1. K2Pu(BO3)2 (space group R-3m): DFT (r2SCAN) magnetization M 0.36 μ_B/atom
2. MgAg₃Al₂ (space group P4/mmm): DFT (r2SCAN) worst-axis ρ0λ 16.0 ×10⁻¹⁶ Ω m²
3. Na₂Y₄SnSe₂S₆ (space group C2/m): DFT (r2SCAN) D_calc 3.87 g/cc, E_compound − E_competing phases 55 meV atom⁻¹, cohesive energy 4.91 eV atom⁻¹
4. ZnIn₂Se₄ (space group P4̄2m): DFT (r2SCAN) V/N 27.3 A^3/atom [measured: ZnIn2Se4 (I-4): volume = 26.60 Å³/atom (diffraction)]
5. rock-salt SrSe, N_Se center: r²SCAN+rVV10 with HSE06 band edges emission linewidth at 300 K for electron capture by the 0 charge state 0.44 eV
6. FeSc7Cl12 (space group R-3): DFT (r2SCAN) electron effective mass along the c axis 6.2 m_e
7. Na3CeSc2S6 (space group C2/m): hybrid DFT (HSE06) calculated Eg (direct) 2.59 eV
8. Nb5W2Mo5 (space group C2/m), neutral Mo vacancy (next to 2 Mo and 6 Nb), 36-atom cell, from the pure elements: DFT (PBEsol) E_f 3.66 eV
9. GdYAsI₂ (space group P3m1): r²SCAN+rVV10 ΔHf -1.71 eV atom⁻¹
10. Bi(TeO₃)I (space group P2₁/c), (100)-oriented surface, I termination above Te, from the bulk band edges: hybrid DFT (HSE06) surface electron affinity (EA) 3.51 eV
11. Ag₂O₃ (space group Fdd2), strained +3.38% in shear between [010] and [001]: PET-OMat-S+D3(BJ) (machine-learned potential) E_strained − E_unstrained 2.027 meV atom⁻¹, σ_shear 1.528 GPa
12. Hf3Zr2Mn (space group Cmmm): DFT (r2SCAN) electronic DOS in a window of about ±0.2 eV centered on the Fermi energy 0.563 states/eV per atom